K3NaP2O6F2 (P-3m1, Z = 1, diffraction) by measurement -> unit-cell volume 212 Å³